Calculated properties

compound  symmetry  theory  cell volume per atom [A^3/atom]  measured
tetragonal Cu-Al compound CuAl  P4/mmm  AM05  13  CuAl (C2/m): volume = 14.03 Å³/atom (diffraction)